Calculated properties

| formula | symmetry | system | method | remark | result | lab value |
|---|---|---|---|---|---|---|
| Ca3Cu2Br8 | C2/m | - | r2SCAN+rVV10 | - | energy above hull 31 meV/atom; cohesive energy 3.73 eV/atom; density 3.91 g/cm³ | - |
| Te-Sb-Se-Si glass (28 at.% Sb, 22 at.% Se and 20 at.% Si, balance Te) | - | - | r2SCAN+rVV10 | a learned potential made the glass; its conductivities tend to be high | Cahill-Pohl minimum thermal conductivity at 300 K 0.25 W/(m K); Cahill-Pohl minimum thermal conductivity at high temperature 0.26 W/(m K); longitudinal speed of sound 2.30 km/s; transverse speed of sound 1.24 km/s | - |
| TbPd2Si2 | I4/mmm | - | r2SCAN | - | bulk modulus 143 GPa | - |
| Sr2Mg2Au | C2/c, monoclinic | - | r2SCAN | - | states at the Fermi level per eV per atom of its element (Sr 4d) 0.89; states at the Fermi level per eV per atom of its element (Au 5d) 0.048 | - |
| CaLaFeO4 | P4/nmm | - | HSE06 | - | calculated least direct gap 3.91 eV; density 5.44 g/cm³; energy above competing phases 51 meV/atom | - |
| delta-WN | P-6m2 | +0.75% shear strain between [0001] and [1-100] | PET-OMat-S (machine-learned potential) | - | lowest optical phonon at the zone centre (negative if imaginary) 323.0 cm⁻¹ | - |
| TaNiIrGa | I-4m2 | - | r2SCAN | - | electrons per atom (filled shells, Ga 4s) 1.1; band centre from the Fermi level (filled shells, Ga 4s) -8.09 eV; electrons per atom (filled shells, Ga 4p) 2.6; band centre from the Fermi level (filled shells, Ga 4p) -4.27 eV | - |
| CrSb2O2Se3 | I4/mmm, tetragonal | - | r2SCAN | - | volume 18 Å³ per atom | - |
| YFeIrSi2 | I-4m2 | -2% biaxial strain in the (001) plane | PBEsol | - | density of states within about 0.2 eV of the Fermi level 0.543 states/eV per atom; energy relative to the unstrained cell 12.91 meV/atom; mean in-plane stress, positive in tension -6.498 GPa | - |
| LiNb3O8 | Cm, monoclinic | under 4 GPa | DD-RSH-CAM | - | calculated smallest direct gap 5.191 eV | LiNb3O8 (P21/c) at ambient pressure: band gap = 3.76 eV (powder, diffuse reflectance) |
| Ba2(BO3)Br | P-3m1, trigonal | fluorine incorporated on the oxygen sublattice (F_O), growth conditions most conducive to defect formation | r2SCAN with HSE06 band edges | further charges may be stable | formation energy with Fermi level at valence band top (charge +1) -2.08 eV; formation energy with Fermi level at valence band top (charge 0) 1.71 eV; formation energy with Fermi level at valence band top (charge -1) 7.03 eV | - |
| Pt | Im-3m, cubic | - | HSE06 | - | calculated band gap 0.0 eV | Pt (Fm-3m): band gap = 0 eV (a metal, no gap) |
| Eu(TeO3)Cl | Pnma, orthorhombic | - | r2SCAN | - | mean Bader basin volume (Eu) 15.6 Å³; mean Bader basin volume (Te) 21.4 Å³; mean Bader basin volume (Cl) 34.3 Å³; mean Bader basin volume (O) 17.0 Å³ | - |
| Cu12Sb3AsS16 | Amm2 | (100) surface | r2SCAN | - | surface energy 0.3 J/m² | - |
| germanium aluminum oxide glass (Ge0.84Al0.16O1.92) | - | - | r2SCAN+rVV10 | a learned potential made the glass | Cahill-Pohl minimum thermal conductivity at 300 K 0.76 W/(m K); Cahill-Pohl minimum thermal conductivity at high temperature 0.82 W/(m K); longitudinal speed of sound 4.15 km/s; transverse speed of sound 2.41 km/s | - |
| BaNi5 | P6/mmm, hexagonal | - | r2SCAN | - | field gradient Vzz (Ba) 7.34 ×10²¹ V/m²; field gradient's asymmetry (Ba) 0.00; quadrupole coupling size (Ba) 41.9 MHz; highest NQR line (Ba) 20.9 MHz | - |
| TiO2(101) [P42/mnm]/ZnF2(101) [P42/mnm] interface, lattice match 2 | - | - | r2SCAN+rVV10 | - | work of separation 2.18 J/m²; shortest distance across 2.01 Å; interface dipole -0.833 eV | - |
| Zr6NiRu5 | Immm | - | r2SCAN | - | electrons per atom (filled shells, Zr 4d) 2.9; band centre from the Fermi level (filled shells, Zr 4d) -2.88 eV; electrons per atom (filled shells, Ni 3d) 8.8; band centre from the Fermi level (filled shells, Ni 3d) -2.58 eV; electrons per atom (filled shells, Ru 4d) 7.4; band centre from the Fermi level (filled shells, Ru 4d) -2.81 eV | - |
| CsAuSeS | P2/m, monoclinic | (4,4) superlattice | MS1 | doubtful: it includes the strain energy of another functional's geometry | formation energy -0.7 eV per atom | - |
| GdPdP | P63/mmc, hexagonal | - | r2SCAN | - | rms displacement along one axis at 298 K (Gd) 0.083 Å; rms displacement along one axis at 298 K (Pd) 0.086 Å; rms displacement along one axis at 298 K (P) 0.091 Å | - |
| La2FeCo3 | Cmcm, orthorhombic | - | r2SCAN | - | log moment slope with log volume 0.83; hydrostatic bulk modulus 67.0 GPa | - |
| K2ZnPt2O6 | C2/m | - | r2SCAN | - | volume 14 Å³ per atom | - |
| BeV2O6 | C2/c | - | r2SCAN | - | electron density of states mass 4.5 m_e; effective density of conduction states at 300 K 2.4e+20 per cm³; distance to the next conduction band 0.00 eV; hole mass 5.1 m_e; hole density of states mass 7.8 m_e; effective density of valence states at 300 K 5.5e+20 per cm³ | - |
| BaZr2S4 | Cmcm, orthorhombic | - | r2SCAN | - | reflectance (450 nm) 21 %; reflectance (550 nm) 24 %; reflectance (633 nm) 30 %; reflectance (650 nm) 28 % | - |
| diamond-cubic Ge | - | indium–indium defect pair (In_Ge–In_Ge) | HSE06 | shallow levels aren't counted | highest stable charge 0 e; lowest stable charge -2 e | - |
| In3Sn2GeTe6 | C2/m, monoclinic | - | r2SCAN+rVV10 | - | states at the Fermi level per eV per atom of its element (Te 5s) 0.019; states at the Fermi level per eV per atom of its element (Te 5p) 0.32 | - |
| Sr4SnRuO8 | P4/mmm | - | r2SCAN | - | mean Bader basin volume (Sr) 16.8 Å³; mean Bader basin volume (Sn) 9.0 Å³; mean Bader basin volume (Ru) 10.4 Å³; mean Bader basin volume (O) 14.2 Å³ | - |
| BaVF4 | Cmcm, orthorhombic | - | r2SCAN+U | has imaginary modes; without LO-TO splitting | highest zone-center phonon frequency 570 cm⁻¹ | - |
| titanium aluminum oxide glass (Ti0.83Al0.17O1.915) | - | - | r2SCAN+rVV10 | a learned potential made the glass | harmonic heat capacity (500 K) 0.844 J/(g K); harmonic heat capacity (600 K) 0.878 J/(g K) | - |
| TiNi2 | Fd-3m, cubic | ε_[001] = -1.6%, uniaxial | PBEsol | - | lowest optical phonon at the zone centre (negative if imaginary) -41.06 cm⁻¹ | - |
| Ag2MgGeS4 | Pmn21 | (110) surface, ending in Mg over S, from the bulk band edges | HSE06 | - | surface electron affinity 3.9 eV | - |
| YAuTe2 | Cm, monoclinic | - | r2SCAN+rVV10 | - | hole mass (along b) 0.17 m_e; hole mass (at 5° from [10−1]) 0.76 m_e; hole mass (at 25° from the normal to the ab plane) 1.3 m_e | - |